tetragonal BeCdSi2As4 [I-4, tetragonal], -2.25% uniaxial strain along [001], other dimensions held by hybrid DFT (HSE06) → lowest zone-center optical phonon frequency (negative if imaginary) 77.08 1/cm
orthorhombic Al3PAs2 [Imm2, orthorhombic] by PET-OMat-S (machine-learned potential) → lowest zone-center optical phonon frequency (negative if imaginary) 93.61 1/cm, average κL at 300 K 44.36 W m⁻¹ K⁻¹, average lattice thermal conductivity of the isotopically pure crystal at 300 K 44.36 W m⁻¹ K⁻¹
cubic MoNi3 [Pm-3n, cubic] by GAM → lowest zone-center optical phonon frequency (negative if imaginary) 121.1 1/cm
orthorhombic In2S2Se [Immm, orthorhombic] by rev-vdW-DF2 → lowest zone-center optical phonon frequency (negative if imaginary) -52.56 1/cm
Be2PN3 [Cmc21], at 2.5 GPa by DFT (r2SCAN) → lowest zone-center optical phonon frequency (negative if imaginary) 332.5 1/cm, average electronic part of the relative permittivity 4.340, long-wavelength index of refraction (isotropic average) 2.083
rhombohedral Ga2Al3P3Sb2 [R3m, rhombohedral] by DFT (r2SCAN) → lowest zone-center optical phonon frequency (negative if imaginary) 41.41 1/cm
tetragonal WRu4Al3 [I4/mmm, tetragonal] by DFT-PBEsol → lowest zone-center optical phonon frequency (negative if imaginary) 131.9 1/cm
Li2CdI4 [P-42m], -1.2% biaxial strain in the (001) plane by r2SCAN+D3(BJ)-ATM → lowest zone-center optical phonon frequency (negative if imaginary) 39.03 1/cm, average electronic part of the relative permittivity 3.589, long-wavelength index of refraction (isotropic average) 1.895, birefringence (ne − no) 0.000
N2SeS2O2 [C2/c], at 2 GPa by HSE06+D3(BJ) → lowest zone-center optical phonon frequency (negative if imaginary) 39.85 1/cm
RbCuO [I4/mmm] by r2SCAN+D3(BJ)-ATM → lowest zone-center optical phonon frequency (negative if imaginary) 48.35 1/cm, average electronic part of the relative permittivity 3.632, long-wavelength index of refraction (isotropic average) 1.906
perovskite KMgF3 [Pm-3m, cubic], +3.38% shear strain between [001] and [110] by DFT-PBEsol → lowest zone-center optical phonon frequency (negative if imaginary) 134.8 1/cm, average κL at 300 K 5.944 W m⁻¹ K⁻¹, average lattice thermal conductivity of the isotopically pure crystal at 300 K 5.993 W m⁻¹ K⁻¹ [experiment: unstrained KMgF3 (Pm-3m): thermal conductivity = 10 W/(m K) (295 K)]
cubic Co3Ni [Pm-3m, cubic] by MEAM (force field) → lowest zone-center optical phonon frequency (negative if imaginary) 208.6 1/cm
rhombohedral Mg2Pb3 [R-3m, rhombohedral] by HISS → lowest zone-center optical phonon frequency (negative if imaginary) 18.78 1/cm
monoclinic Ba3Sr3As2PBr3 [Cm, monoclinic], +3.6% biaxial strain in the (010) plane, other dimensions held by DFT (r2SCAN) → lowest zone-center optical phonon frequency (negative if imaginary) 42.05 1/cm, average electronic part of the relative permittivity 4.902, long-wavelength index of refraction (isotropic average) 2.214
SrTiP2O8 [P-3] by HISS+SOC → lowest zone-center optical phonon frequency (negative if imaginary) 45.61 1/cm
tetragonal Y2ScInN4 [P4/mmm, tetragonal], +3% biaxial strain in the (001) plane by DFT-PBEsol → lowest zone-center optical phonon frequency (negative if imaginary) -247.9 1/cm
trigonal MgYIr2Ga2 [P-3m1, trigonal] by DFT (r2SCAN) → lowest zone-center optical phonon frequency (negative if imaginary) 75.34 1/cm
trigonal NaIrS2 [P-3m1, trigonal] by DFT-PBEsol → lowest zone-center optical phonon frequency (negative if imaginary) 117.2 1/cm, average κL at 300 K 15.86 W m⁻¹ K⁻¹, lattice contribution to the thermal conductivity normal to the c axis at 300 K 22.59 W m⁻¹ K⁻¹, lattice thermal conductivity parallel to c (300 K) 2.406 W m⁻¹ K⁻¹, average lattice thermal conductivity of the isotopically pure crystal at 300 K 15.99 W m⁻¹ K⁻¹
hexagonal InFeO3 by MACE-MPA-0 (machine-learned potential) (remark: not the ground state) → lowest zone-center optical phonon frequency (negative if imaginary) 74.28 1/cm
rhombohedral MgCrBr6 [R-3, rhombohedral] by hybrid DFT (HSE06) → lowest zone-center optical phonon frequency (negative if imaginary) 48.90 1/cm
trigonal AgAlTe2 [P3m1, trigonal] by DFT (r2SCAN) → lowest zone-center optical phonon frequency (negative if imaginary) 54.69 1/cm
Ga2SeS [R3m] by DFT-PBEsol → lowest zone-center optical phonon frequency (negative if imaginary) 54.87 1/cm
tetragonal LiZn2AlS4 [I-42m, tetragonal] by DFT-PBEsol → lowest zone-center optical phonon frequency (negative if imaginary) 97.38 1/cm, average electronic part of the relative permittivity 5.243, long-wavelength index of refraction (isotropic average) 2.290, birefringence (ne − no) 0.004
KNO2 [C2] by DFT-PBEsol → lowest zone-center optical phonon frequency (negative if imaginary) 70.06 1/cm, average electronic part of the relative permittivity 2.157, long-wavelength index of refraction (isotropic average) 1.469 [experiment: KNO2 (R-3m): refractive index = 1.4 (at 589 nm, along c)]
tetragonal Ca2HfS4 [I4/mmm, tetragonal] by optPBE-vdW → lowest zone-center optical phonon frequency (negative if imaginary) -107.5 1/cm
Ga2Al2N3P [P3m1], +1.6% biaxial strain in the (0001) plane, other dimensions held by hybrid DFT (HSE06) → lowest zone-center optical phonon frequency (negative if imaginary) 80.43 1/cm
monoclinic CsI2 [C2/m, monoclinic], +2.25% shear strain between [010] and [100] by MACE-MPA-0+D3(BJ) (machine-learned potential) → lowest zone-center optical phonon frequency (negative if imaginary) 18.09 1/cm
tetragonal Ta2VPt [P4/mmm, tetragonal] by hybrid DFT (HSE06) → lowest zone-center optical phonon frequency (negative if imaginary) 88.62 1/cm
monoclinic Rb2AuCuSe2 [C2/m, monoclinic], -1% uniaxial strain along [001] by DFT-PBEsol → lowest zone-center optical phonon frequency (negative if imaginary) 25.06 1/cm, average electronic part of the relative permittivity 5.200, long-wavelength index of refraction (isotropic average) 2.280
CaZnSe2 [R-3m] by DFT (r2SCAN) → lowest zone-center optical phonon frequency (negative if imaginary) 61.90 1/cm
CrB-type ScSi by CHGNet 0.3.0 (machine-learned potential) → lowest zone-center optical phonon frequency (negative if imaginary) 79.39 1/cm
tetragonal Cd5S3Se2 [I-4m2, tetragonal] by DFT (LDA) → lowest zone-center optical phonon frequency (negative if imaginary) 29.69 1/cm